{"formula": "In2AlAs3", "sg": "Cm", "xc": "r²SCAN", "remark": "doubtful", "volume per atom [Å3/atom]": 22.2}
{"formula": "monoclinic gallium oxide", "case": "Zn atom occupying a Ga lattice site (Zn_{Ga})", "xc": "r²SCAN, against HSE06's band edges", "deepest defect level measured from the nearest band edge [eV]": 1.47, "acceptor CTL w.r.t. VBM [eV]": 1.47, "classical carrier capture barrier ΔEb [eV]": 0.62, "acceptor-related emission peak energy [eV]": 1.63}
{"formula": "Mg3TeO6 (magnesium orthotellurate)", "sg": "R-3", "case": "CB electrons", "xc": "HSE06 + spin-orbit coupling", "Seebeck coefficient at 600 K and a carrier concentration of 1e+18 cm⁻³ [μV/K]": -476, "Seebeck coefficient at 600 K and a carrier concentration of 1e+19 cm⁻³ [μV/K]": -281, "Seebeck coefficient at 600 K and a carrier concentration of 1e+20 cm⁻³ [μV/K]": -112}
{"formula": "ThCr2Si2-type TbFe2Ge2", "sg": "I4/mmm", "xc": "HSE", "calculated VBM–CBM gap [eV]": 0.00}
{"formula": "CuPt-ordered GaAlAs2", "sg": "R3m", "case": "(11-20) surface", "xc": "the study of adsorption in HSE06 (starting from r²SCAN's structures)", "carbon adsorption energy calculated with the HSE06 hybrid functional [eV]": 4.19}
{"formula": "Hf2NbSe3Te3", "sg": "P3m1", "case": "-1% isotropic strain within the (0001) plane", "xc": "MS-PBEl", "calculated VBM–CBM gap [eV]": 0.00}
{"formula": "SmCuW2O8", "sg": "P-1", "xc": "HSE", "clamped-ion dielectric permittivity ε(∞)": 4.34, "n": 2.08, "birefringence": 0.163, "normal-incidence reflectance below the band gap": 0.123, "optical polarizability [Å³ per formula unit]": 19.6}
{"formula": "interface of Ba0.5Ca0.5Hf0.25Ti0.75O3 with BaTiO3 on AgNbO3(001)", "xc": "a dielectric-dependent hybrid + spin-orbit coupling", "valence-band offset (first layer minus the second layer) [eV]": -0.433, "calculated band gap of the first layer [eV]": 3.625, "calculated band gap of the second layer [eV]": 3.197}
{"formula": "Pd4B", "sg": "C2/c", "case": "(110) surface, ending in Pd over Pd, Pd and B", "xc": "r²SCAN", "γ_surf [J m⁻²]": 1.61}
{"formula": "banalsite (Na2BaAl4Si4O16)", "sg": "Iba2", "xc": "r²SCAN", "distance between the nearest silicon and oxygen atoms [Å]": 1.61, "distance between the nearest aluminum and oxygen atoms [Å]": 1.73, "distance between the nearest sodium and oxygen atoms [Å]": 2.37, "distance between the nearest barium and oxygen atoms [Å]": 2.75}
{"formula": "Sc2NS", "sg": "R3m", "xc": "GGA-PBEsol", "resistivity ρ at 300 K [uOhm cm]": 27.4}
{"formula": "Lu2ZrTaN4", "sg": "P2/m", "xc": "GGA-PBEsol", "enthalpy of formation [eV/atom]": -1.80}
{"formula": "Fr2NaLuBr6", "sg": "Fm-3m", "xc": "r²SCAN+rVV10", "energy above hull (E_hull) [meV/atom]": 0.0, "density ρ [g/cm3]": 5.35, "SOC-corrected formation energy [eV/atom]": -2.060}
{"formula": "rutile tin dioxide", "experimental value": "volume = 11.91 Å³/atom (diffraction)", "xc": "HSE", "volume per atom [Å3/atom]": 12.1}
{"formula": "Cs2BrClF2", "sg": "I4mm", "xc": "PET-MAD-S 1.6 (machine-learned potential)", "volume per atom [Å3/atom]": 30.2}
{"formula": "Li4YOsO6", "sg": "C2", "xc": "r²SCAN shifted to the HSE06 gap", "energy at which direct absorption first reaches 1 per micrometre [eV]": 2.97, "calculated absorption onset relative to the band gap [eV]": 0.10, "energy at which direct absorption first reaches 10 per micrometre [eV]": 3.11, "linear absorption coefficient (direct transitions, 589 nm) [per μm]": 0.00, "ideal solar cell efficiency for a 0.5 μm thick absorber with direct absorption only [%]": 3.5}
{"formula": "P-4m2 InGaP2(100) [zincblende (110)] on P21/m TiS3(001)", "xc": "r²SCAN+rVV10", "work of separation [J m⁻²]": 0.29, "shortest nearest-neighbour distance across the interface [Å]": 3.15, "interface dipole [eV]": 0.12}
{"formula": "TaIrCuIn", "sg": "F-43m", "xc": "PET-OMat-S (machine-learned potential)", "remark": "without LO-TO splitting", "highest phonon wavenumber at q = 0 (without LO–TO splitting) [cm-1]": 174}
{"formula": "Ga2Te2Se", "sg": "Cc", "case": "absolute temperature 300 K", "xc": "r²SCAN+rVV10", "50% thermal conductivity accumulation frequency [cm-1]": 27, "90% thermal conductivity accumulation frequency [cm-1]": 73}
{"formula": "MgZnPdF6", "sg": "P-31c", "xc": "r²SCAN", "paramagnetic Curie–Weiss temperature [K]": -26}
{"formula": "Sc3Te", "sg": "P4/mmm", "xc": "r²SCAN", "optical reflectivity R at 450 nm [%]": 38, "optical reflectivity R at 550 nm [%]": 37, "optical reflectivity R at 633 nm [%]": 39, "optical reflectivity R at 650 nm [%]": 40}
{"formula": "AgSeO4", "sg": "P-1", "xc": "MACE-MPA-0 (machine-learned potential)", "min. optical phonon freq. at Γ (imag. as negative) [cm-1]": 58.14}
{"formula": "Rb2BaZn3F12", "sg": "R-3m", "xc": "r²SCAN", "average partial charge on rubidium by Bader partitioning [e]": 0.93, "average partial charge on barium by Bader partitioning [e]": 1.74, "average partial charge on zinc by Bader partitioning [e]": 1.67, "average partial charge on fluorine by Bader partitioning [e]": -0.72}
{"formula": "SrYAu2Ga2", "sg": "P-3m1", "xc": "r²SCAN", "D(EF) [per eV per atom]": 0.47}